| Formula | Symmetry | System | Functional | Remark | Result | measured |
|---|---|---|---|---|---|---|
| rhombohedral ordered Mg0.25Cd0.5Zn0.25Te | R3m, rhombohedral | - | MACE-MPA-0 (machine-learned potential) | - | volume 34.4 Å³/atom | - |
| TbIr2B2 | Fddd | - | r2SCAN | 4f levels left out | calculated band gap with spin-orbit coupling 0.00 eV | - |
| monoclinic K2Rb3CsI6 | C2/m, monoclinic | - | r²SCAN + SOC | - | valence spin splitting 0.00 meV; valence spin splitting coefficient α 0.00 eV Å; conduction spin splitting 0.00 meV; conduction spin splitting coefficient α 0.00 eV Å | - |
| triclinic C14H18N12NiO8 | P-1, triclinic | - | r²SCAN+rVV10 | - | energy above hull 232 meV/atom; cohesive energy 4.76 eV/atom; density 1.78 g/cm³ | - |
| trigonal Mo3InLiO8 | P3m1, trigonal | In on the Mo site | r²SCAN with HSE06 band edges | further charges may be stable | zero phonon line (hole capture at charge -1) 2.01 eV; relaxation energy (hole capture at charge -1) 0.60 eV; mean phonon energy (hole capture at charge -1) 69 meV; emission peak if radiative (hole capture at charge -1) 1.41 eV | - |
| NiPd6Sb | Fm-3m | u: 4.0, double counting: fixed, bands: r2scan, kelvin: 600 | r²SCAN+DMFT at 600 K with U = 4 eV and a fixed double counting, paramagnetic | - | paramagnet's gap by DMFT 0.0 eV; paramagnet's largest lasting local moment along one axis by DMFT 0.60 μB; largest instantaneous local moment along one axis by DMFT 1.08 μB | - |
| orthorhombic Cd3SeS2 | Fdd2, orthorhombic | S vacancy defect, lattice site 8a (0 0 0.13), growth environment most favourable for its incorporation | r²SCAN+rVV10 with HSE06 band edges | further charges may be stable | formation energy with Fermi level in mid gap 1.22 eV | - |
| orthorhombic RuY4Te3 | Cmmm, orthorhombic | - | r²SCAN+rVV10 | - | colour CIELAB (L*) 69; colour CIELAB (a*) -7; colour CIELAB (b*) 10; colour CIELAB (C*) 12 | - |
| tetragonal AuIrMg2 | I4/mmm, tetragonal | - | r2SCAN | - | field gradient Vzz (Mg) -0.53 ×10²¹ V/m²; field gradient's asymmetry (Mg) 0.00; quadrupole coupling size (Mg) 2.54 MHz; highest NQR line (Mg) 0.762 MHz | - |
| orthorhombic CuSrF4 | Cmc21, orthorhombic | - | r²SCAN and HSE06 | - | elastic constant (C44) 22.3 GPa; elastic constant (C55) 36.2 GPa; elastic constant (C66) 29.6 GPa | - |
| (010) monoclinic Zr2S3 surface | C2/m, monoclinic | 16.1 Å thick film | HSE06 | - | calculated band gap 0.00 eV | - |
| monoclinic BiRuAs | P21/c, monoclinic | - | r2SCAN | - | interband ε2 (3 eV) 21; interband ε2 (5 eV) 10 | - |
| Y5Si3 (0001)/Ru (0001) stack | - | - | r²SCAN+rVV10 | - | work of separation 3.65 J/m²; shortest distance across 2.33 Å; contact potential -1.73 eV | - |
| orthorhombic ordered Hf0.25Zr0.25Ti0.5N | Cmmm, orthorhombic | - | PET-OMAD-S (machine-learned potential) | - | lowest optical phonon at the zone centre (negative if imaginary) 113.1 cm⁻¹ | - |
| hexagonal Bi2Si3O9 | P63/m, hexagonal | - | r2SCAN | - | hydrostatic bulk modulus 57.6 GPa | - |
| LaBN2 | P-1 | - | r2SCAN | - | mean longitudinal polar phonon 58 meV | - |
| Hf5ZrN4 | C2/m | (11-2) surface | r2SCAN | - | surface energy 1.68 J/m2 | - |
| YScSe3 | Pnma | - | r2SCAN | - | rms displacement at 298 K (Y, a) 0.086 Å; rms displacement at 298 K (Y, b) 0.137 Å; rms displacement at 298 K (Y, c) 0.107 Å; rms displacement at 298 K (Sc, a) 0.088 Å; rms displacement at 298 K (Sc, b) 0.095 Å; rms displacement at 298 K (Sc, c) 0.099 Å | - |
| tetragonal Ga2CuZr | P4/mmm, tetragonal | - | r2SCAN | - | colour CIELAB (L*) 75; colour CIELAB (a*) -3; colour CIELAB (b*) -3; colour CIELAB (C*) 5 | - |
| 2H-SiC | P63mc | - | LDA | - | volume 10.1 Å³/atom | volume 10.34 Å³/atom (diffraction) |
| monoclinic NiMn2PdPt2Ru2 | C2/m, monoclinic | constrained to the Fe2Pt2PdMn2Ni lattice | PBEsol | - | net magnetic moment 0.67 μB/atom | - |
| monoclinic CdSeCl | P2/m, monoclinic | - | HSE06 | - | calculated band gap 2.32 eV | - |
| Ti6Al2C | Fm-3m | - | BEEF-vdW | - | calculated band gap 0.00 eV | - |
| monoclinic W2Sc2Si2C | C2/m, monoclinic | - | r2SCAN | - | states at Fermi level with spin-orbit coupling 0.21 per eV per atom; cohesive energy with spin-orbit coupling 6.25 eV/atom | - |